First-principles data

Q: What does TPSS give for NaCl-type LaP?
A: The cell volume per atom is 27.7 Å³ per atom.
When it is measured, the volume is 27.18 Å³/atom (diffraction).

Task: estimate the r²SCAN+rVV10 result for TaN (P-62m).
Answer: mass per unit volume 14.34 g cm⁻³, E$_{hull}$ (compound itself excluded from the hull) -112 meV/atom, cohesive energy E$_c$ 8.00 eV atom⁻¹ and density of states at the Fermi energy 0.08 per eV per atom
When it is measured, the density is 13800 kg/m³ (ε, hexagonal) and the cohesive energy is 7.8 eV per atom (hexagonal, atomization enthalpy at 298 K, thermochemical cycle).

Q: What does HSE06 give for TiTlLi$_3$Se$_4$ (P$\bar{4}$3m, No. 215)?
A: The calculated smallest direct gap is 3.25 eV.

Task: estimate the r2SCAN result for SnCdTl$_2$Se$_4$ (I$\bar{4}$2m, No. 121).
Answer: static dielectric constant ε$_0$ 30.5

Q: What does derived from G0W0 with the Bethe-Salpeter equation (from r²SCAN) give for KRbSe (F$\bar{4}$3m, No. 216)?
A: The calculated optical bandgap mismatch relative to a target of 3.1 eV is 0.20 eV.

Q: What does PET-OMat-S (machine-learned potential) give for NbTi$_3$N$_4$ (P4/mmm, No. 123)?
A: The minimum optical phonon frequency ω$_{min}$ at the Γ point (imaginary modes negative) is 122.5 cm^-1.

Task: estimate the rVV10 result for a 2D sheet of ordered InSe$_{0.5}$S$_{0.5}$ (P6$_3$mc, No. 186) (1L).
Answer: cleavage energy 0.31 J m-2

Q: What does r2SCAN give for NaRbSiO$_3$ (Pna2$_1$, No. 33)?
A: The cell volume per atom is 14.4 Å³ per atom.